tetragonal ZrMnGe (P4/nmm) by r2SCAN meta-GGA → average interband dielectric loss factor ε″ over the 800–2500 nm band 24
B20 RuGe (P2₁3), ε_biax = +1.5% in the (111) plane by LAK → theoretical E_g^dir 0.312 eV [experiment: unstrained RuGe (B20 cubic, P213): band gap = 0.15 eV (ceramic, electrical resistivity)]
Ca2Sn3O8 (C2/m) by r2SCAN meta-GGA → electron density-of-states effective mass 0.38 m_0, effective DOS N_c (T = 300 K) 5.8e+18 cm^-3, gap to the next-higher conduction band 3.26 eV, effective mass of holes 6.5 m_0, m_h* (DOS) 14 m_0, valence-band effective DOS at 300 K 1.3e+21 cm^-3
triclinic Ge₄As₃PSe₄ (P1) by rVV10 → average volume per atom 25.5 Å3/atom
rhombohedral perovskite BiAlO₃, oxygen interstitial (Oᵢ) by r²SCAN with HSE06 band edges (remark: further charges may be stable) → no. of unpaired electrons for defect charge +1 1, no. of unpaired electrons for defect charge 0 0.00, no. of unpaired electrons for defect charge -2 0.00
rhombohedral TlHF₂ (R3̄m), +1% axial strain along [0001] at fixed cross-section by DFT (PBEsol) → total energy per atom referenced to zero strain 0.219 meV atom⁻¹, uniaxial normal stress (compression negative) 0.365 GPa
Bi2CrSe4Cl (C2/m) by r²SCAN+rVV10 → formation energy relative to the convex hull 12 meV atom⁻¹, E_coh per atom 3.33 eV/atom, crystal density 6.98 g/cc, formation energy with SOC -0.641 eV/atom
tetragonal Sc₁₂IrIn₃ (P4/mmm) by r2SCAN meta-GGA → nearest-neighbour bond length d(Sc–Ir) 2.92 Å, NN Sc–Sc separation 2.92 Å, nearest-neighbour bond length d(Sc–In) 3.18 Å
cubic ordered Ba₀.₂₅Ca₀.₇₅O (Pm3̄m) by WC → average volume per atom 15.9 Å3/atom
BaPd2PSb (Fmmm), Se substituting for P, 1 in 6 by DFT-LDA (remark: doubtful: it includes the strain energy of another functional's geometry) → substitution energy -0.38 eV
monoclinic Ba₄AsBrCl₄ (Cm) by DFT (PBEsol) → E_form -2.22 eV/atom
Li6Zn5Mo11N22 (P3m1) by r²SCAN+rVV10 → E_form -0.62 eV/atom
Ti2GeO3 (Amm2) by r²SCAN+U → crystal density 4.56 g/cc, ΔE vs. competing phases 52 meV atom⁻¹
triclinic HfGe₃O₈ (P1̄), P1̄ atomic arrangement with 41% mixed pairs by HSE06 hybrid DFT → theoretical E_gap 4.58 eV
orthorhombic BaLaAuTe₂S (Cmcm) by r²SCAN+rVV10 → E_form -1.64 eV/atom
rhombohedral Na₂FeReO₆ (R3̄) by r²SCAN+U → sodium electric field gradient (V_zz) 0.89 ×10²¹ V/m², asymmetry parameter η of the Na EFG tensor 0.00, abs(C_Q) for Na 2.23 MHz, Na NQR frequency ν_NQR (highest line) 1.12 MHz, iron electric field gradient (V_zz) 0.45 ×10²¹ V/m², asymmetry parameter η of the Fe EFG tensor 0.02
trigonal Ba₃CaBi₂O₉ (P3̄m1) by r2SCAN meta-GGA → mean atoms-in-molecules (AIM) charge on Ba 1.61 e, mean atoms-in-molecules (AIM) charge on Ca 1.57 e, mean atoms-in-molecules (AIM) charge on Bi 2.58 e, mean atoms-in-molecules (AIM) charge on O -1.28 e
Ti5Al3C (P63/mcm) by DFT (PBEsol) → E_form -0.45 eV/atom
cubic Sc₃BiN (Pm3̄m) by r2SCAN meta-GGA → shear modulus 53 GPa, modulus of elasticity 137 GPa
cubic HfO₂(111)/trigonal CaMg₂Sb₂(0001) interface by r²SCAN+rVV10 with HSE06 band edges → ΔE_v (film relative to the substrate) -3.82 eV, ΔE_c (film relative to the substrate) 0.44 eV
monoclinic RbKNaH₃ (P2₁/m) by r2SCAN meta-GGA → formation energy relative to the convex hull 22 meV atom⁻¹, E_coh per atom 1.87 eV/atom, crystal density 1.99 g/cc
cubic ruthenium dioxide (Pa3̄) by SevenNet-l3i5 (machine-learned potential) → average volume per atom 9.8 Å3/atom [experiment: RuO2 (P42/mnm): volume = 10.45 Å³/atom (diffraction)]
orthorhombic RbCdPuSe₃ (Cmcm) by r²SCAN+rVV10 → absolute local spin moment on Pu including SOC 4.69 μB
Cu6PS5Br (R3c) by r2SCAN meta-GGA → elastic constant C11 123 GPa, elastic constant C12 56.4 GPa, elastic constant C13 51.3 GPa, elastic constant C33 115 GPa, elastic constant C44 29.0 GPa, elastic constant C14 -4.6 GPa
tetragonal Rh₂CoAl₄ (P4/mmm) by HSE06 hybrid DFT → K_0 172 GPa
monoclinic Ca₂ZrWO₆ (P2₁/c) by r²SCAN+U → hydrostatic pressure coefficient of the energy gap -5.6 meV/GPa, theoretical dE_g/d ln V 0.96 eV, theoretical V(∂E_g^dir/∂V) 0.30 eV, relative change in magnetic moment per unit volumetric strain, (dM/M)/(dV/V) 0.23, inverse volume compressibility 170 GPa
Sr3Al2O6 (I4/mmm) by HSE06 hybrid DFT (remark: without LO-TO splitting) → ω_max(Γ) 747 1/cm
tetragonal ordered Mg₀.₅Zn₀.₅S (P4̄m2) by an optimally tuned hybrid (PBE-based, with a spin-orbit correction) → theoretical E_g,dir − E_g,fund (OT hybrid functional) 0.00 eV
rhombohedral Nb₃Mo₃PtAl (R3) by rev-vdW-DF2 → electronic DOS in a window of about ±0.4 eV centered on the Fermi energy 1.054 states/eV per atom
monoclinic Rb₃CeBi₂Se₆ (C2/m) by r²SCAN+rVV10 → m_e* 0.94 m_0
wurtzite beryllium oxide (P6₃mc), carbon substituting for oxygen (C(O)) by r²SCAN with HSE06 band edges → ZPL energy for hole capture by the -2 charge state 5.15 eV, d_FC (hole capture, initial charge state -2) 1.36 eV, ⟨ħω⟩ (h⁺ capture, initial q = -2) 117 meV, S (Huang–Rhys, lower bound) for h⁺ capture at q = -2 11.6, classical barrier ΔE_b for non-radiative hole capture in the -2 charge state 2.65 eV, emission peak energy for radiative hole capture in charge state -2 3.79 eV
monoclinic Fe₃PtAs₈ (P2/m) by r2SCAN meta-GGA → N_3d(E_F) of Fe in states/(eV·Fe atom) 0.34, N_5d(E_F) of Pt in states/(eV·Pt atom) 0.10, N_4s(E_F) of As in states/(eV·As atom) 0.010, N_4p(E_F) of As in states/(eV·As atom) 0.11